Calculated properties

Compound	Space group	System	Theory	Remark	Result	lab value
FeSc3C4	Immm, No. 71	-	r²SCAN	-	shear modulus 128 GPa; modulus of elasticity in tension 308 GPa	-
Si23.7Ti7.1Al3O66.2 glass	-	-	r2SCAN+rVV10	a learned potential made the glass	mass density ρm 2.47 g/cc	-
AuPd3Sr2Ge4	P-4m2, No. 115	-	r²SCAN	-	heat of formation -0.66 eV atom⁻¹	-
InTe (indium monotelluride)	P-6m2, No. 187	-	r2SCAN+rVV10 shifted to the HSE06 gap	-	RI (long-wavelength limit) 2.99; ε∞ 8.96; index of refraction n for 589 nm light 3.48; zero-frequency electronic birefringence Δn(0) 0.128; Δn at 589 nm 0.074; absorption threshold for vertical transitions at α = 1 μm⁻¹ 1.27 eV	-
wolframite-type magnesium molybdate	-	-	r²SCAN	-	electron effective mass me* along the b direction 1.6 mₑ; effective electron mass in the c direction 1.9 mₑ; electron m* (∥ a) 4.5 mₑ	-
NiNbB2	Pnma, No. 62	-	r²SCAN	-	ΔVZP/V_static 0.72 % of volume; equilibrium volume at 300 K 9.65 Å³/atom; crystal density (300 K) 7.45 g/cc; bulk modulus K0 in the static approximation 284 GPa; B(0 K) 277 GPa; B(300 K) 274 GPa	-
BaSiO3 (barium metasilicate)	C2/c, No. 15	temperature: 300 K	r²SCAN	-	wavenumber below which modes carry 50% of the heat in a polycrystal with 100 nm grains 52 1/cm; wavenumber below which modes carry 90% of the heat in a polycrystal with 100 nm grains 127 1/cm	-
VLi2Br4	Cmmm, No. 65	-	r2SCAN+U	without LO-TO splitting	highest-frequency Γ mode without LO–TO splitting 317 1/cm	-
Ga3IrY3	C2/m, No. 12	-	r²SCAN	-	imaginary part of the dielectric constant due to interband transitions at 0.5 eV 45; imaginary part of the dielectric constant due to interband transitions at 0.75 eV 40; imaginary part of the dielectric constant due to interband transitions at 1 eV 29; imaginary part of the dielectric constant due to interband transitions at 1.25 eV 25; imaginary part of the dielectric constant due to interband transitions at 1.5 eV 22; imaginary part of the dielectric constant due to interband transitions at 2 eV 14	-
PtNi2O4	Pbam, No. 55	-	r2SCAN+U	-	crystallographic density Dx 8.46 g/cc; energy relative to competing phases 21 meV/atom	-
Ga4Pb4GeS12	P-42_1c, No. 114	-	GGA-PBEsol	-	cell volume per atom 23.0 Å³/atom	volume = 23.43 Å³/atom (293 K, diffraction)
Al2Ga3InP6	Pmm2, No. 25	-	GFN1-xTB (tight binding)	-	lowest zone-center optical phonon frequency (negative if imaginary) 57.98 1/cm	-
C19H15NO2S	P-1, No. 2	-	r2SCAN+rVV10	-	conduction-band density-of-states effective mass 8.3 mₑ; effective conduction band density of states (300 K) 6e+20 per cm³; energy offset of the second conduction band from the first 0.00 eV; effective mass of holes 4.4 mₑ; hole DOS effective mass 7.1 mₑ; 300 K effective density of valence-band states NV 4.8e+20 per cm³	-
CuAuNi2	P4/mmm, No. 123	-	EAM (force field)	-	lowest zone-center optical phonon frequency (negative if imaginary) 123.9 1/cm	-
Mo2Hg2O7	P-1, No. 2	temperature: 300 K	r²SCAN	-	lattice thermal conductivity 2.1 W/(m·K); κL (isotopically pure) 2.1 W/(m·K); polycrystalline lattice thermal conductivity (100 nm grain size) 1.7 W/(m·K); lattice thermal diffusivity 0.98 mm²/s; constant-volume heat capacity 2.12 MJ/(m³ K); anharmonic linewidth/frequency (heat-capacity-weighted, %) 3.0	-
Os3MnHo2	R-3m, No. 166	-	r²SCAN	4f moments left out	largest atom-resolved magnetic moment 3.40 μ_B; saturation magnetisation μ_0M_s 0.34 T; unsigned degree of spin polarisation at EF 46 %; E(lowest non-FM order) − E(FM) 68 meV per magnetic atom	-
Al3CoMg2	P6_3/mmc, No. 194	-	HISS+SOC	-	calculated Eg 0.00 eV	-
GaLi3Fr2O4	Ibam, No. 72	-	r²SCAN	-	average Bader charge of Fr 0.81 e; average Bader charge of Li 0.89 e; average Bader charge of Ga 1.76 e; average Bader charge of O -1.51 e	-
Mn2SiF8	C2/m, No. 12	-	r2SCAN+U	-	second-order elastic constant C44 20.2 GPa; second-order elastic constant C55 35.1 GPa; second-order elastic constant C66 12.6 GPa; second-order elastic constant C15 -20.0 GPa; second-order elastic constant C25 14.0 GPa; second-order elastic constant C35 -24.3 GPa	-
GaRaAtO6	P312, No. 149	-	r²SCAN	-	convex hull distance ΔE_hull 63 meV/atom; crystallographic density Dx 6.80 g/cc; formation energy per atom including spin-orbit coupling -1.335 eV atom⁻¹	-
Al2InGa2As5	Cm	+2.4% biaxial strain in the (010) plane, other dimensions held	HSE	without LO-TO splitting	highest-frequency Γ mode without LO–TO splitting 344 1/cm	-
KCaPrCl6	P-31c	-	r2SCAN+rVV10 shifted to the HSE06 gap	-	refractive index at 589 nm (E ⊥ c) 1.68; index of refraction for c-polarized light (589 nm) 1.65	-
Si (silicon)	-	carbon–chromium complex (C_Si–Cr_i)	HSE	shallow levels aren't counted	highest thermodynamically stable charge state 1 e; most negative thermodynamically stable charge state 0 e	-
Al2NiGeO6	R3, No. 146	-	r2SCAN+U	-	F_vib(50 K) 84 meV/atom; F_vib(100 K) 83 meV/atom; F_vib(200 K) 79 meV/atom; F_vib(298 K) 69 meV/atom; F_vib(600 K) 6 meV/atom; F_vib(1000 K) -132 meV/atom	-
ScYCSe	P-3m1, No. 164	-	GGA-PBEsol	-	electronic density of states near the Fermi level (within about 0.2 eV) 0.093 states/eV per atom; isotropic shear modulus μ (Hill approximation) 77.05 GPa; Young's modulus (Voigt–Reuss–Hill average) 188.4 GPa; elastic constant C11 206.3 GPa; elastic constant C12 63.74 GPa; elastic constant C13 62.24 GPa	-
(11-20) Sn2Rh4YCa surface	P-6m2, No. 187	11.1 Å thick film	r²SCAN	-	electronic density of states near the Fermi level (within about 0.2 eV) 0.619 states/eV per atom	-
TiCa4N4	P-1, No. 2	interstitial calcium, growth conditions most conducive to defect formation	r2SCAN with HSE06 band edges	-	formation energy (EF = Eg/2) 1.85 eV	-
AlCuNi2	P4/mmm, No. 123	-	DFT-LDA	-	electronic density of states near the Fermi level (within about 0.2 eV) 0.262 states/eV per atom; Fermi velocity averaged over the Fermi surface 4.428 10⁵ m/s	-
CaSrGe4	Immm, No. 71	-	r²SCAN	-	imaginary part of the dielectric constant due to interband transitions at 0.5 eV 39; imaginary part of the dielectric constant due to interband transitions at 0.75 eV 29; imaginary part of the dielectric constant due to interband transitions at 1 eV 22; imaginary part of the dielectric constant due to interband transitions at 1.25 eV 12; imaginary part of the dielectric constant due to interband transitions at 1.5 eV 9.7; imaginary part of the dielectric constant due to interband transitions at 2 eV 9.5	-
CsCl-type iron monoaluminide	-	-	GGA-PBEsol	-	cell volume per atom 11.5 Å³/atom	volume = 12.32 Å³/atom (diffraction)
tetragonal K2PdCl4(111) grown on tetragonal BiOBr(001)	-	-	r2SCAN+rVV10	-	work of separation 0.17 J/m²; minimum atom–atom distance between film and substrate 3.27 Å; interface dipole 0.02 eV	-
Al3Cu2	P-3m1, No. 164	-	DFT-LDA	-	cell volume per atom 14.1 Å³/atom	-